Computed values

[r2SCAN with HSE06 band edges] ordered Ba₀.₅Sr₀.₅O (R3̄m), thulium-for-strontium substitution, in the growth that favours it most (remark: further charges may be stable): formation energy with the Fermi level at midgap = -1.34 eV
[r2SCAN+rVV10] KPSeS2 (Immm): V/N = 26.4 Å³ per atom
[DFT (r2SCAN)] BPd (P1): formation energy per atom = -0.13 eV atom⁻¹
[r2SCAN+U] Mg₃O₅V₂ (R3̄m): shear modulus = 124 GPa, Young's modulus (Y) = 299 GPa
[r2SCAN with spin–orbit coupling] C₁₂H₁₂CdI₂N₂ (C2/c): hole-band spin splitting = 0.00 meV, valence-band spin-splitting strength αv = 0.00 eV Å, spin splitting of the conduction band = 0.00 meV, CB spin-splitting coefficient α = 0.00 eV Å
[r2SCAN+rVV10 with HSE06 band edges] film of YCo₅(0001) [P6/mmm] on SiO₂(101) [P4₁2₁2] (remark: this method failed a lab check: a barrier's change between two metals on one substrate): Schottky barrier to the conduction band = 1.92 eV, Schottky barrier to the valence band = 5.64 eV
[DFT (r2SCAN)] CsCl-type LaAg (Pm-3m): reflection dip wavelength λ_dip = 600 nm, dip reflectance = 48 %
[DFT (r2SCAN)] BCuSe₂ (Pna2₁): static dielectric constant ε0 = 9.6
[r2SCAN with HSE06 band edges] ordered Cd₀.₅Zn₀.₅S (P4̄m2), vacancy on the cadmium sublattice (remark: further charges may be stable): free-to-bound emission linewidth at room temperature (electron capture in charge state -1) = 0.37 eV
[DFT (r2SCAN)] CNTi₂ (R3̄m): shear modulus = 209 GPa, Young's modulus (Y) = 502 GPa; vs experimental value: CNTi2 (alloy, Fm-3m): Young's modulus 430 GPa (sound velocity)
[r2SCAN with HSE06 band edges] GaAlN2 (P3m1), N vacancy, site 1b at 1/3 2/3 0.87: (0/−1) charge transition level above the VBM = 3.84 eV, (0/−1) charge transition level below the CBM = 0.37 eV
[DFT (r2SCAN)] IrLa₄Sb (P2₁/m): formation energy per atom = -0.82 eV atom⁻¹